Calculated properties

At the DFT (r2SCAN) level, TaCaO2N (space group I4/mcm) shows a cohesive energy with spin-orbit coupling of 6.64 eV/atom.

At the DFT (PBEsol) level, TiVSi2 (space group Pmc21) shows a lowest optical phonon at the zone centre (negative if imaginary) of 174.3 cm⁻¹, an electron-phonon coupling constant λ of 0.520 and an electrons' mean free path at 300 K of 2.552 nm.

Experiment gives TaKO3 (Pm-3m) a volume of 12.69 Å³/atom (298 K, diffraction). According to DFT (PBEsol), TaKO3 (space group Cmmm) has a volume of 13.3 Å³ per atom.

At the r2SCAN+rVV10 with HSE06 band edges level, Zn_{Se} in ordered Mg0.5Zn0.5Se (space group P3m1) (1a (0, 0, 0.62)) (remark: further charges may be stable) shows a unpaired electrons (charge +2) of 0.00, a unpaired electrons (charge +1) of 1, a unpaired electrons (charge 0) of 0.00 and a unpaired electrons (charge -1) of 1.

At the r2SCAN with HSE06 band edges level, F on O's site in La2YRhO6 (space group P21/c) (site 4e at 0.15 0.04 0.26) shows a zero phonon line (hole capture at charge 0) of 2.18 eV, a relaxation energy (hole capture at charge 0) of 1.26 eV, a mean phonon energy (hole capture at charge 0) of 45 meV, a lower bound on the Huang Rhys factor (hole capture at charge 0) of 28.2, a classical barrier to nonradiative capture (hole capture at charge 0) of 0.17 eV and an emission peak if radiative (hole capture at charge 0) of 0.92 eV.

At the DFT (PBEsol) level, ZrHfCSe (space group R3m) shows a volume of 15.7 Å³ per atom.

According to DFT (r2SCAN), Bi4Ta2O11 (space group P-1) has a mean Bader basin volume (Bi) of 18.8 Å³, a mean Bader basin volume (Ta) of 9.1 Å³ and a mean Bader basin volume (O) of 14.0 Å³.

At the r2SCAN+rVV10 level, a (100)-oriented surface of C14H20CuN4O12Zn (space group P-1) (top layer O, then H and HO) shows a moment within spheres of topmost atoms (Cu) of 0.64 μB.

At the hybrid DFT (HSE06) level, a (11-20)-oriented surface of ZrBaP2 (space group R-3m) (7.8 Å slab) shows a surface ionization energy of 3.62 eV.

At the r2SCAN+rVV10 level, the (111) surface of C28H28CuN14 (space group P-1) (ending in H over N (out of C2HN2), C, H (out of CH), C, HN2, C (out of CH), CHN, H, H, H, C2HN (out of C2HN2), CH, CH3 and C2H2, from the bulk band edges) shows a surface electron affinity of 3.90 eV.

At the r2SCAN+rVV10 with HSE06 band edges level, MoSSe monolayer (Se side down) in contact with ZrSiTe (remark: this method failed a lab check: a barrier's change between two contacts, against spectra) shows an electron barrier of 1.314 eV and a hole barrier of 0.633 eV.

At the DFT (r2SCAN) level, Al2Sn2S5 (space group Pna21) shows a volume of 24.2 Å³ per atom.